Q: What does DFT (r2SCAN) give for NaMn3Te4 (P63/mmc)?
A: The mass density is 5.56 g cm⁻³, the cohesion energy is 3.11 eV atom⁻¹ and the N(E_F) is 0.35 per eV per atom.

Task: estimate the DFT (r2SCAN) result for alpha-germanium monotelluride (R3m) (at 4 GPa).
Answer: lattice constant a 4.112 angstrom, cell length c 10.39 angstrom, mass density 6.559 g cm⁻³, mean nearest-neighbor separation 2.793 angstrom, shortest bond length from Ge to its first coordination sphere 2.793 angstrom and longest center-to-vertex distance in the Ge coordination polyhedron 3.098 angstrom
Measurements on GeTe (R3m) at ambient pressure find a = 4.163 Å (powder X-ray diffraction). Measurements on GeTe (rhombohedral, R3m) at ambient pressure find a density of 6.19 g/cm³.

Task: estimate the r²SCAN+rVV10 result for Nd2(OH)6·3H2O (Pmn21).
Answer: mass density 3.59 g cm⁻³ and energy above the convex hull of competing phases 52 meV/atom

Q: What does DFT-PBE give for manganese(II) telluride (Fm-3m) (+1% biaxial strain in the (111) plane) (remark: not the ground state; doubtful: it includes the strain energy of another functional's geometry)?
A: The total energy per atom referenced to zero strain is -4.390 meV/atom.

Q: What does r²SCAN+rVV10 give for NdMg4Te5 (P-6m2) (remark: 4f moments left out; the magnetic order is undecided)?
A: The largest local moment is 0.35 μ_B, the saturation magnetic polarisation J_s is 0.04 T, the absolute DOS spin polarization at E_F is 8 % and the E(lowest non-FM order) − E(FM) is 0.0 meV per magnetic atom.

Task: estimate the DFT (r2SCAN) result for LiMn2RhN (P4/mmm).
Answer: largest local moment 2.96 μ_B, saturation magnetic polarisation J_s 0.00 T, absolute DOS spin polarization at E_F 0.0 % and E(lowest non-FM order) − E(FM) -200.8 meV per magnetic atom

Q: What does r²SCAN+rVV10 give for RbTaB6O12 (P213)?
A: The mass density is 3.34 g cm⁻³, the energy above the convex hull of competing phases is 78 meV/atom and the cohesion energy is 6.71 eV atom⁻¹.

Q: What does r²SCAN+U+rVV10 give for Rb2MoSCl4 (C2/m)?
A: The mass density is 3.32 g cm⁻³ and the energy above the convex hull of competing phases is 109 meV/atom.

Q: What does DFT (r2SCAN) give for BiSbTe2 (P3m1)?
A: The −ε_1/ε_2 at 300 nm is 1.51, the optical reflectivity at a wavelength of 300 nm is 70 %, the daylight transmittance at a film thickness of 10 nm is 7 % and the variation of reflectance R with polarisation at 300 nm is 13 points.

Q: What does DFT-PBEsol give for ScInYN3 (P3m1)?
A: The B_0 is 185 GPa.

Q: What does r²SCAN+U give for Ba8Co8O23 (Cm)?
A: The mass density is 6.18 g cm⁻³ and the energy above the convex hull of competing phases is 20 meV/atom.

Task: estimate the DFT (r2SCAN) result for K3TbF6 (R3).
Answer: d_h 5.9 pC/N, algebraically smallest principal piezoelectric strain constant under a polar-axis field -3.3 pC/N, max. piezoelectric shear coefficient d_shear 11.9 pC/N and k²_max (thickness-shear mode) 2.9 %

Task: estimate the DFT (r2SCAN) result for ordered InAs0.75P0.25 (P-42m) (under +1.6% of biaxial strain in the (001) plane).
Answer: calculated occupied-unoccupied gap 0.000 eV

Q: What does PET-OMAD-S (machine-learned potential) give for Sb2GaP2As (I-4m2)?
A: The lowest Γ-point phonon frequency excluding acoustic modes (imaginary reported as negative) is -28.94 1/cm.

Q: What does DFT (r2SCAN) give for Eu2BeGe3 (P6/mmm)?
A: The B_0 is 65 GPa.

Task: estimate the DFT (r2SCAN) result for Sr2Pt2Cd(001) (Immm).
Answer: surface formation energy 0.72 J/m^2

Task: estimate the r²SCAN+rVV10 result for yttrium metaborate (Ibam).
Answer: E_form -3.01 eV atom⁻¹

Task: estimate the DFT-PBE result for magnesia.
Answer: B_0 149 GPa
In the lab, it shows a bulk modulus of 160.3 GPa (isothermal).

Task: estimate the DFT (r2SCAN) result for CuFe3O6 (R32).
Answer: mass density 5.50 g cm⁻³, energy above the convex hull of competing phases 55 meV/atom and cohesion energy 4.86 eV atom⁻¹

Q: What does r²SCAN+U give for chromium difluoride (Immm) (remark: the magnetic order is undecided)?
A: The net spin moment is 0.00 μ_B/atom.

Task: estimate the anisotropic Eliashberg theory in r²SCAN result for titanium mononitride.
Answer: superconducting transition temperature from anisotropic Eliashberg theory with the r2SCAN functional 12.1 K
When it is measured, the superconducting temperature is 5.5 K (NaCl type, 4% vacancies).

Task: estimate the DFT-PBEsol result for Nb3Ir (Pm-3n).
Answer: V/N 16.7 Å^3/atom
In experiments on it, the volume is 16.92 Å³/atom (diffraction).

Task: estimate the DFT (r2SCAN) result for KCO2(NO3) (Cm).
Answer: net spin moment 0.00 μ_B/atom

Task: estimate the DFT-PBEsol result for ThCr2Si2-type Co2ScSi2.
Answer: V/N 13.3 Å^3/atom